DFT results

According to an optimally tuned hybrid with spin-orbit coupling, wurtz-stannite Cu2MgSiS4 has a calculated band-gap energy of 3.44 eV. In experiments on it, the optical gap is 3.2 eV (at an unstated temperature, by diffuse reflectance).
At the PBEsol+DMFT level, CoPd3Ni3 (No. 160) shows a calculated band-gap energy of 0.00 eV.
According to hybrid DFT (HSE06), K3AgF6 (P21/c) has a calculated band-gap energy of 2.96 eV.
According to vdW-DF-C09, HfZrS3Te (No. 8) ((100)-plane biaxial strain: +1.5%) (remark: doubtful: the gap is so narrow that the bands may be crossed or inverted) has a calculated band-gap energy of 0.13 eV.
At the HSE12 level, Ba2SrMn2O8 (R-3m) (+1.5% biaxial strain in the (0001) plane) shows a calculated band-gap energy of 4.04 eV.
According to DFT-PBEsol, In3AlGa2N3Sb3 (P31m) has a calculated band-gap energy of 0.00 eV.
At the mBEEF level, NiPtIn3 (P2/m) shows a calculated band-gap energy of 0.00 eV.
At the hybrid DFT (HSE06) level, Y4AlSbS9 (No. 41) shows a calculated band-gap energy of 3.19 eV.
According to hybrid DFT (HSE06), Ca7Ge2NbN9 (P21/m) has a calculated band-gap energy of 3.38 eV.
At the r²SCAN+rVV10 level, Mo3Al4 (No. 139) (lattice parameters set to Fe3Al4 values) shows a calculated band-gap energy of 0.00 eV.
According to PBE0, neodymium(III) telluride (No. 62) (remark: 4f levels left out) has a calculated band-gap energy of 1.00 eV. In experiments on Nd2Te3 (phase not stated), the band gap is 0.8 eV.
At the HISS level, Ti2N2S (No. 36) (under uniaxial strain of -2% in the [001] direction) shows a calculated band-gap energy of 2.49 eV.
At the DFT (r2SCAN) level, Ru3Rh (No. 187) shows a calculated band-gap energy of 0.00 eV.
At the optB88-vdW level, palladium monosilicide (No. 12) (lattice parameters set to NiSi values) shows a calculated band-gap energy of 0.00 eV. When unstrained PdSi (B31, Pnma) is measured, the band gap is 0 eV (a metal, no gap).
At the HSE06+D3 level, C5H5N3O (No. 2) shows a calculated band-gap energy of 3.78 eV.
At the DFT (LDA) level, Pb2Sn6Se7S (No. 8) ((010)-plane biaxial strain: -1%) shows a calculated band-gap energy of 0.42 eV.
According to HISS, TaNb2N3 (No. 190) has a calculated band-gap energy of 0.00 eV.
At the DFT (r2SCAN) level, Ag6CuS4 (C2) shows a calculated band-gap energy of 0.00 eV.
According to r²SCAN+rVV10, LiMgCl3 (R3c) has a calculated band-gap energy of 6.20 eV.
According to DFT (r2SCAN), Hf2GaN (No. 194) has a calculated band-gap energy of 0.00 eV.
At the DFT (r2SCAN) level, Li3Cd2IrO6 (No. 12) shows a calculated band-gap energy of 0.00 eV.
According to DFT (r2SCAN), silicon ditelluride (No. 140) (at a pressure of 3 GPa) has a calculated band-gap energy of 0.00 eV.
According to DFT (r2SCAN), antiperovskite Mn3ZnN has a calculated band-gap energy of 0.00 eV.
According to hybrid DFT (HSE06), AsTaO4 (No. 30) has a calculated band-gap energy of 4.07 eV.
At the hybrid DFT (HSE06) level, AgBiPtTe3 (No. 62) shows a calculated band-gap energy of 0.00 eV.
According to hybrid DFT (HSE06), LiSr2La3Al2Ta2O15 (No. 167) has a calculated band-gap energy of 5.37 eV.
According to HSE06+D3, Na2PdSe2 (Cmc21) has a calculated band-gap energy of 1.58 eV.
According to hybrid DFT (HSE06), MoBO3 (No. 167) has a calculated band-gap energy of 3.11 eV.
At the HSEsol level, WRu4Ag3 (No. 139) shows a calculated band-gap energy of 0.00 eV.
According to r²SCAN+rVV10, Li2BaTcCl8 (No. 2) has a calculated band-gap energy of 1.88 eV.
At the DFT (r2SCAN) level, Sr2RhPaO6 (No. 225) shows a calculated band-gap energy of 2.21 eV.
At the hybrid DFT (HSE06) level, SnGe4O9 (No. 5) shows a calculated band-gap energy of 4.67 eV.